DFT results

Compound, Space group, System, experiment, Theory, Remark, Result
hexagonal Nb₃AsTe₃, P6₃/m, -, -, PBEsol+SOC, -, resistivity ρa at T = 300 K 160 uOhm cm; c-axis resistivity at 300 K 54 uOhm cm
Cs2PoF6, P-3m1, -, -, r²SCAN, -, principal EFG component Vzz at the Cs site -2.88 ×10²¹ V/m²; η of the EFG at Cs 0.00; absolute value of the nuclear quadrupole coupling constant of cesium 0.239 MHz; highest ν_NQR(Cs) 0.051 MHz; principal EFG component Vzz at the Po site 6.99 ×10²¹ V/m²; η of the EFG at Po 0.00
orthorhombic ordered IrGe₀.₅Si₀.₅, Pmn2₁, 193Ir Mössbauer resonance, -, r²SCAN, -, ⟨δ⟩ relative to Ir metal -0.50 mm/s
hexagonal ZnCaOS, P6₃mc, "(112̄0) surface, 3.7 Å thick film", "bulk ZnCaOS (hexagonal, P63mc): band gap = 3.7 eV", HSEsol, -, calculated smallest direct gap 4.279 eV
trigonal rubidium actinium bismuth oxide (Rb₃AcBi₂O₆), P3̄m1, -, -, r2SCAN shifted to the HSE06 gap, -, n(0) 1.88; electronic part of the relative permittivity (εel) 3.55; refractive index at 589 nm 1.94; long-wavelength birefringence 0.049; birefringence value (Δn) at λ = 589 nm 0.062; Abbe number Vd 21
monoclinic AsFBr₂, Cm, -, -, rev-vdW-DF2, -, hole effective mass (harmonic mean over directions) 0.868 m₀; Hill-averaged shear modulus GH 5.63 GPa; Young's modulus (Voigt–Reuss–Hill average) 14.10 GPa; ν_VRH 0.251
Ca3Bi4, Cmcm, -, -, r²SCAN, -, volume 32.5 Å3/atom
cubic KSbF₆, -, 121Sb Mössbauer resonance, -, r²SCAN, -, δ(Sb) relative to InSb 10.11 mm/s; quadrupolar coupling constant at the Sb nucleus 0.38 mm/s; principal EFG component Vzz at the Sb site -0.87 ×10²¹ V/m²; η of the EFG at Sb 0.00
trigonal Nb-Ir-Cu-Al compound NbIr₂Cu₃Al₂, P3m1, -, -, r²SCAN, -, lattice parameter a 4.155 Å; c-axis lattice parameter 7.841 Å; crystallographic density Dx 10.23 g/cm3; mean nearest-neighbor separation 2.506 Å
cubic Co-Pt compound CoPt₃, Pm3̄m, noncollinear tetrahedral spin configuration, Co0.25Pt0.75 (Pm-3m): saturation moment per atom = 0.61 μB, LDA, -, magnetic moment 0.00 μ_B/atom
Zn3Ta2O8, C2/c, -, -, r²SCAN, without LO-TO splitting, highest phonon wavenumber at q = 0 (without LO–TO splitting) 823 cm^-1
monoclinic yttrium scandium oxide (Y₇ScO₁₂), C2/c, -, -, r²SCAN, -, electronic part of the relative permittivity (εel) 3.82; ε_ion 9.71; n 1.95; optical birefringence 0.004; reflectance in the transparent region below the gap 0.104; electronic contribution to the polarizability 33.6 Å³ per formula unit
tetragonal Sb₃Al₂N₅, I4̄m2, -, -, PBEsol, -, volume 14.6 Å3/atom
C-type Sc₂O₃, -, Taᵢ center, -, r2SCAN with HSE06 band edges, -, no. of unpaired e⁻ (charge +5) 0.00; no. of unpaired e⁻ (charge +4) 1; no. of unpaired e⁻ (charge +3) 2; no. of unpaired e⁻ (charge +2) 3; no. of unpaired e⁻ (charge +1) 0.00; no. of unpaired e⁻ (charge 0) 1
C7H7ClCuNO, P21/c, -, -, r2SCAN+rVV10, -, formation energy relative to the convex hull 236 meV atom⁻¹; cohesive energy (E_coh) 4.83 eV/atom; crystallographic density Dx 1.96 g/cm3
P6/mmm HfB2(10-11) on Pm-3m SrTiO3(110), -, -, -, r2SCAN+rVV10, -, shortest nearest-neighbor distance across the interface 1.45 Å; interface dipole potential step ΔV 0.466 eV